Computed values

Crystal & Space group & Case & Theory & Volume per atom [Å3/atom] & observed \\
\hline
ScCuCsBr$_{6}$ & P1 & - & r²SCAN+rVV10 & 31.1 & - \\
TiZrIn$_{2}$F$_{10}$ & C2/m & - & DFT-PBEsol & 19.4 & - \\
CaSr$_2$Te$_4$Y & P2/m, #10 & - & r²SCAN+rVV10 & 33.2 & - \\
NiPdIn2 & Pmm2 & - & GAM & 17.3 & - \\
chalcopyrite SnCdAs$_{2}$ & - & biaxially strained by -0.5% in the (100) plane & PET-OMat-S (machine-learned potential) & 29.5 & - \\
NbCaP$_{2}$ & R$\bar{3}$m & - & DFT (r2SCAN) & 19.4 & - \\
PdNiLa$_{2}$Si$_{4}$ & Amm2 & - & DFT (r2SCAN) & 18.8 & - \\
Mo$_{2}$V$_{2}$Nb & R$\bar{3}$m & - & DFT (r2SCAN) & 15.1 & - \\
AlB2-type TiB$_{2}$ & P6/mmm & - & DFT (r2SCAN) & 8.5 & volume = 8.59 Å³/atom (diffraction) \\
Fe$_{6}$NO & R$\bar{3}$ & - & hybrid DFT (HSE06) & 11.5 & - \\
WSi & P4/nmm & uniaxially strained by +2% along [100] & DFT-PBEsol & 14.0 & - \\
GeTe3 & P4/mmm & - & hybrid DFT (HSE06) & 29.5 & - \\